fluorite-type vanadium dihydride
functional: PBEsol
cell parameter a: 4.164 Å
density ρ: 4.872 g/cm3
avg. NN distance r_NN: 1.803 Å
min. H–1NN distance: 1.803 Å
longest H–X distance (X = first-shell neighbor): 1.803 Å
expt.: a = 4.275 Å (CaF2 type), density 4.55 g/cm³

θ-tantalum nitride
functional: r2SCAN
cell parameter a: 2.936 Å
c-axis lattice parameter: 2.884 Å
density ρ: 15.03 g/cm3
avg. NN distance r_NN: 2.226 Å
average bond length from Ta to its 6 closest atoms: 2.226 Å
expt.: a = 2.936, c = 2.885 Å (B_h); TaN (ε, hexagonal, P-62m): density 14.3 g/cm³

C15 Laves phase Pt2Ba
functional: PBEsol
cell parameter a: 7.892 Å
density ρ: 14.26 g/cm3
avg. NN distance r_NN: 2.951 Å
expt.: a = 7.92 Å (powder)

CsCl-type GaRu
functional: PBEsol
cell parameter a: 2.991 Å
density ρ: 10.60 g/cm3
avg. NN distance r_NN: 2.590 Å
expt.: a = 3.01 Å (diffraction)

carbon, freestanding sheet, bilayer, 0° twist, C at the hollow site
functional: rev-vdW-DF2
cell parameter a: 2.465 Å
avg. NN distance r_NN: 1.423 Å
out-of-plane distance between the outermost atoms: 3.358 Å
center-to-center interlayer distance: 3.358 Å

1T-palladium ditelluride, (0001) biaxial strain, ε = +2.4%
functional: PBEsol
cell parameter a: 4.137 Å
c-axis lattice parameter: 4.930 Å
density ρ: 8.218 g/cm3
avg. NN distance r_NN: 2.719 Å
min. Te–1NN distance: 2.719 Å
longest Te–X distance (X = first-shell neighbor): 2.719 Å
expt.: unstrained PdTe2 (CdI2 type, P-3m1): density 8.29 g/cm³ (polycrystal); unstrained PdTe2 (P-3m1): a = 4.03, c = 5.12 Å

AlBN2 in R3m, (0001) biaxial strain, ε = +1.5%
functional: PBEsol
cell parameter a: 2.886 Å
c-axis lattice parameter: 27.87 Å
density ρ: 3.260 g/cm3
avg. NN distance r_NN: 1.662 Å
min. N–1NN distance: 1.517 Å
longest N–X distance (X = first-shell neighbor): 1.884 Å

hexagonal close-packed magnesium
functional: PBEsol
cell parameter a: 3.184 Å
c-axis lattice parameter: 5.123 Å
density ρ: 1.794 g/cm3
avg. NN distance r_NN: 3.153 Å
average bond length from Mg to its 12 closest atoms: 3.168 Å
expt.: a = 3.21 Å (hex), density 1.74 g/cm³ (hex)

tetragonal rutile tin dioxide, (001) biaxial strain, ε = -1.5%
functional: PBEsol
cell parameter a: 4.701 Å
c-axis lattice parameter: 3.253 Å
density ρ: 6.961 g/cm3
avg. NN distance r_NN: 2.038 Å
min. Sn–1NN distance: 2.038 Å
longest Sn–X distance (X = first-shell neighbor): 2.074 Å
expt.: unstrained SnO2 (cassiterite, P42/mnm): a = 4.738, c = 3.187 Å; unstrained SnO2 (rutile, P42/mnm): density 6.85 g/cm³

GeSSe in P3m1
functional: r2SCAN+D3(BJ)
cell parameter a: 3.501 Å
c-axis lattice parameter: 5.994 Å
density ρ: 4.793 g/cm3
avg. NN distance r_NN: 2.465 Å
min. Se–1NN distance: 2.517 Å
longest Se–X distance (X = first-shell neighbor): 2.517 Å
expt.: GeSSe (α): density 4 g/cm³

TiAl2 in Cmmm
functional: PBEsol
cell parameter a: 3.901 Å
b lattice parameter: 12.05 Å
c-axis lattice parameter: 3.972 Å
density ρ: 3.621 g/cm3
avg. NN distance r_NN: 2.710 Å
expt.: a = 3.959, b = 12.094, c = 4.032 Å (diffraction, on the paper's own axes); TiAl2 (I41/amd): density 3.512 g/cm³ (X-ray density)

rock-salt magnesium sulfide in Fm-3m, 15 GPa
functional: PBEsol
cell parameter a: 4.939 Å
density ρ: 3.107 g/cm3
avg. NN distance r_NN: 2.470 Å
min. Mg–1NN distance: 2.470 Å
longest Mg–X distance (X = first-shell neighbor): 2.470 Å
volumetric strain: -13.24 %
expt.: MgS (cF8, Fm-3m) at ambient pressure: a = 5.19 Å; MgS (cubic, Fm-3m) at ambient pressure: density 2.68 g/cm³ (298 K)

InCu2Zr in Fm-3m
functional: PBEsol
cell parameter a: 6.346 Å
density ρ: 8.659 g/cm3
avg. NN distance r_NN: 2.748 Å
expt.: a = 6.37 Å (diffraction)

Al3Pt2 in P-3m1
functional: PBEsol
cell parameter a: 4.203 Å
c-axis lattice parameter: 5.187 Å
density ρ: 9.857 g/cm3
avg. NN distance r_NN: 2.515 Å
min. Pt–1NN distance: 2.500 Å
longest Pt–X distance (X = first-shell neighbor): 2.968 Å
expt.: a = 4.208, c = 5.172 Å (Ni2Al3 type); Al3Pt2 (phase not stated): density 9.862 g/cm³ (phase stable below 1794 K, X-ray)

cuprite cuprous oxide, 4 GPa
functional: r2SCAN
cell parameter a: 4.216 Å
density ρ: 6.340 g/cm3
avg. NN distance r_NN: 1.826 Å
min. O–1NN distance: 1.826 Å
longest O–X distance (X = first-shell neighbor): 1.826 Å
volumetric strain: -2.830 %
expt.: Cu2O (Cu2O type, Pn-3m) at ambient pressure: density 6.1 g/cm³ (293 K, X-ray density); Cu2O (Pn-3m) at ambient pressure: a = 4.27 Å

nickeline (nickel arsenide)
functional: PBEsol
cell parameter a: 3.598 Å
c-axis lattice parameter: 4.947 Å
density ρ: 8.001 g/cm3
avg. NN distance r_NN: 2.418 Å
expt.: a = 3.609, c = 5.019 Å (niccolite), density 7.57 g/cm³ (niccolite, 273 K)

zinc-blende aluminum arsenide, +2.25% strain applied along the [111] axis
functional: PBEsol
cell parameter a: 5.705 Å
density ρ: 3.646 g/cm3
avg. NN distance r_NN: 2.464 Å
min. Al–1NN distance: 2.464 Å
longest Al–X distance (X = first-shell neighbor): 2.490 Å
avg. transverse strain ε_T: -0.454 %
expt.: unstrained AlAs (zincblende, F-43m): a = 5.66 Å (291 K), density 3.76 g/cm³

zinc-blende ZnS in F-43m
functional: PBEsol
cell parameter a: 5.351 Å
density ρ: 4.224 g/cm3
avg. NN distance r_NN: 2.317 Å
min. S–1NN distance: 2.317 Å
longest S–X distance (X = first-shell neighbor): 2.317 Å
expt.: a = 5.409 Å (sphalerite (zinc blende)), density 4.09 g/cm³ (β, 300 K)

rubidium azide in P4/mmm, 12 GPa
functional: r2SCAN
cell parameter a: 3.268 Å
c-axis lattice parameter: 5.486 Å
density ρ: 3.614 g/cm3
avg. NN distance r_NN: 1.578 Å
min. Rb–1NN distance: 2.794 Å
longest Rb–X distance (X = first-shell neighbor): 2.794 Å
expt.: RbN3 (tetragonal F5_2, I4/mcm) at ambient pressure: density 2.787 g/cm³

ordered ZnS0.5Te0.5 in R3m, -1.5% strain applied along the [0001] axis
functional: PBEsol
cell parameter a: 4.060 Å
c-axis lattice parameter: 19.55 Å
density ρ: 5.182 g/cm3
avg. NN distance r_NN: 2.391 Å
min. Zn–1NN distance: 2.294 Å
longest Zn–X distance (X = first-shell neighbor): 2.607 Å

NiSi3P4 in Fmm2, ε_biaxial = +0.75%, strain plane (110)
functional: PBEsol
cell parameter a: 7.266 Å
b lattice parameter: 7.356 Å
c-axis lattice parameter: 10.43 Å

cesium silver indium chloride double perovskite, -2% strain applied along the [111] axis
functional: PBEsol
cell parameter a: 10.36 Å
density ρ: 4.189 g/cm3
avg. NN distance r_NN: 2.761 Å
min. Ag–1NN distance: 2.652 Å
longest Ag–X distance (X = first-shell neighbor): 2.652 Å
avg. transverse strain ε_T: 0.705 %
expt.: unstrained Cs2AgInCl6 (cubic double perovskite (elpasolite), Fm-3m): a = 10.481 Å (powder XRD)

ordered In0.5Ga0.5S in R3m, Hg substituting for In, 1 out of 7
functional: PBE+D3(BJ)
cell parameter a: 3.743 Å
c-axis lattice parameter: 23.18 Å
⟨d_NN⟩ (dopant site, 4-fold coordination): 2.581 Å
change in average atomic volume: -1.115 %

TiHf2N3 in Immm
functional: PBE
cell parameter a: 3.158 Å
b lattice parameter: 4.454 Å
c-axis lattice parameter: 9.453 Å

rock-salt titanium nitride
functional: PBEsol
cell parameter a: 4.204 Å
density ρ: 5.532 g/cm3
avg. NN distance r_NN: 2.102 Å
expt.: a = 4.242 Å (fcc rocksalt, ceramic, X-ray diffraction), density 5.43 g/cm³ (face-centred cubic)

fcc La in Fm-3m
functional: PBEsol
cell parameter a: 5.146 Å
density ρ: 6.772 g/cm3
avg. NN distance r_NN: 3.638 Å
expt.: a = 5.303 Å (β, fcc, above 310 C), density 6.19 g/cm³ (β, fcc)

AuHf2 in I4/mmm, (001) biaxial strain, ε = +0.8%
functional: PBEsol
cell parameter a: 3.232 Å
c-axis lattice parameter: 11.45 Å
density ρ: 15.38 g/cm3
avg. NN distance r_NN: 2.942 Å
min. Hf–1NN distance: 2.942 Å
longest Hf–X distance (X = first-shell neighbor): 3.232 Å
expt.: unstrained AuHf2 (I4/mmm): a = 3.231, c = 11.606 Å (diffraction)

Al2CuNi in P4/mmm
functional: PBE
cell parameter a: 2.926 Å
c-axis lattice parameter: 5.915 Å
density ρ: 5.777 g/cm3
avg. NN distance r_NN: 2.525 Å
minimum interatomic distance: 2.506 Å

AlInScN3 in P3m1, +3% strain applied along the [0001] axis
functional: PBEsol
cell parameter a: 3.104 Å
c-axis lattice parameter: 7.829 Å
density ρ: 5.816 g/cm3
avg. NN distance r_NN: 2.182 Å
min. In–1NN distance: 2.289 Å
longest In–X distance (X = first-shell neighbor): 2.325 Å

InTlAsBr in Fmmm, (100) biaxial strain, ε = +1%
functional: PBEsol
cell parameter a: 7.009 Å
b lattice parameter: 10.94 Å
c-axis lattice parameter: 11.76 Å
density ρ: 6.986 g/cm3
avg. NN distance r_NN: 2.851 Å
min. As–1NN distance: 2.647 Å

LiNi2Sn in Fm-3m
functional: PBEsol
cell parameter a: 5.916 Å
density ρ: 7.796 g/cm3
avg. NN distance r_NN: 2.562 Å
expt.: a = 5.963 Å (diffraction)

SnZrBa2O6 in P4/mmm
functional: PBE
cell parameter a: 5.939 Å
c-axis lattice parameter: 4.231 Å